DFT results

CuGaS2 (Pna21) / r²SCAN / density ρ: 4.40 g/cm^3 / E_compound − E_competing phases: 7 meV/atom / E_coh: 3.87 eV/atom; vs measured: CuGaS2 (gallite, I-42d): density 4.35 g/cm³ (calculated from X-ray cell)
zinc blende ZnS (No. 216), ε_biax = -1.2% in the (001) plane / GGA-PBE / lowest ω_opt(Γ) (< 0 if imaginary): 267.9 cm-1
Mg2Zn5Te7 (No. 119) / HSE / calculated smallest direct gap: 2.39 eV
rock salt BaS / GGA-PBEsol / G_VRH: 26.00 GPa / Young's modulus (Voigt–Reuss–Hill average): 65.78 GPa / elastic constant C11: 104.6 GPa / elastic constant C12: 17.66 GPa / elastic constant C44: 18.18 GPa
D022-TiGa3 (No. 139) / r²SCAN / D(E) averaged from about 0.2 eV below to about 0.2 eV above EF: 0.332 states/eV per atom / Fermi velocity averaged over the Fermi surface: 6.027 10⁵ m/s
Li2PtTe (No. 216) / r²SCAN+rVV10 / net magnetization: 0.00 μB per atom
CsCrS2 (No. 166), (11-20) slab, 7.3 Å thick layer / DFT-LDA / surface EA: 2.56 eV
CaSiN2 (Cc) / r²SCAN+rVV10 / density ρ: 3.30 g/cm^3 / E_compound − E_competing phases: 7 meV/atom / E_coh: 5.65 eV/atom
γ-NaFeO2 / PBE+U / average volume per atom: 14.4 Å³ per atom; vs measured: NaFeO2 (Pna21): volume 13.60 Å³/atom (diffraction)
PI3 (No. 148) / r²SCAN+rVV10 / density ρ: 4.43 g/cm^3 / E_compound − E_competing phases: 1 meV/atom / E_coh: 2.04 eV/atom; vs measured: PI3 (hexagonal, P63): density 4.18 g/cm³ (X-ray density)
InBr (No. 225) / HSE06+D3 / net magnetization: 0.00 μB per atom
1T-HfSe2 (P-3m1), +1.5% biaxial strain in the (0001) plane / rev-vdW-DF2 / average volume per atom: 25.8 Å³ per atom
anatase TiO2 / PET-OMat-S (machine-learned potential) / mean κ_lat (T = 300 K): 7.468 W m-1 K-1 / in-plane (⊥ c) lattice thermal conductivity at 300 K: 9.044 W m-1 K-1 / κL,c(300 K): 4.315 W m-1 K-1 / average lattice thermal conductivity of the isotopically pure crystal at 300 K: 7.484 W m-1 K-1; vs measured: TiO2 (I41/amd): thermal conductivity 13.9 W/(m K) (film, 345 nm, in the basal plane, 295 K, beam-offset time-domain thermoreflectance), thermal conductivity 4.3 W/(m K) (film, 345 nm, along c, 295 K, time-domain thermoreflectance); TiO2 (anatase, I41/amd): thermal conductivity 5.7 W/(m K) (300 nm polycrystalline sputtered film, through-thickness, electrical conductivity below 3 S/m, pulsed light heating thermoreflectance)
half-Heusler TaCoSn (F-43m) / DFT-LDA / enthalpy of formation: -0.37 eV/atom
wurtzite MgSe (P63mc) / PBE0 / calculated band gap: 4.15 eV; vs measured: MgSe (zinc blende, F-43m): band gap 4.05 eV (300 K)
KSn2F5 (No. 2) / r²SCAN+rVV10 / average volume per atom: 18.1 Å³ per atom
TlBaScBr6 (No. 4) / r²SCAN / density ρ: 4.70 g/cm^3 / E_compound − E_competing phases: -9 meV/atom / E_coh: 3.75 eV/atom
La2NbSiN5 (No. 46) / r²SCAN / density ρ: 6.43 g/cm^3 / E_compound − E_competing phases: -11 meV/atom / E_coh: 6.30 eV/atom
LiB6C (Amm2), gap: G0W0, wavelength: 1550, thickness: 500 / r²SCAN with independent particles and G0W0's gap / difference in optical absorption threshold between polarizations: 1.27 eV / optical absorption coefficient α at 1550 nm: 0.00 per μm / photovoltaic efficiency limit for an absorber thickness of 500 nm: 1.4 % / high-frequency dielectric constant ε∞ in the independent-particle approximation: 6.61
LiAcSb2Se (P4/nmm) / r²SCAN+rVV10 / density ρ: 6.94 g/cm^3 / E_coh: 3.99 eV/atom / total DOS at the Fermi energy: 0.315 per eV per atom
Zr2AuZn2Al3 (No. 42) / r²SCAN / average volume per atom: 17.0 Å³ per atom
BaPuF6 (No. 5) / r²SCAN / density ρ: 7.04 g/cm^3 / E_coh: 5.36 eV/atom
NaLi3S2 (No. 224) / GGA-PBEsol / enthalpy of formation: -1.22 eV/atom
LiAgIn2Te4 (No. 82) / PET-OMAD-S (machine-learned potential) / bulk elastic modulus: 33 GPa
NiTh2N3 (No. 71) / r²SCAN / density ρ: 10.98 g/cm^3 / E_coh: 6.59 eV/atom / total DOS at the Fermi energy: 0.23 per eV per atom
InGaS2 (P63mc), sheet, 2 layers / HSE06@PBE / calculated band gap: 2.27 eV
Li3Ga (No. 225) / GGA-PBE / net magnetization: 0.00 μB per atom
CoCu2Al2 (No. 139) / r²SCAN / density ρ: 6.67 g/cm^3 / E_coh: 4.29 eV/atom / total DOS at the Fermi energy: 0.229 per eV per atom
CrSeCl (No. 216) / GGA-PBE / density ρ: 4.06 g/cm^3 / E_compound − E_competing phases: 3 meV/atom / E_coh: 3.54 eV/atom
AgHgPS4 (No. 7) / r²SCAN / enthalpy of formation: -0.27 eV/atom
Ta2Nb3B6 (Cmmm) / GGA-PBE / calculated band gap: 0.00 eV
MoP (I41md) / GGA-PBEsol / elastic Debye temperature θD: 553.4 K; vs measured: MoP (hexagonal WC-type, P-6m2): Debye temperature 573 K (single crystal, calorimetric, specific heat)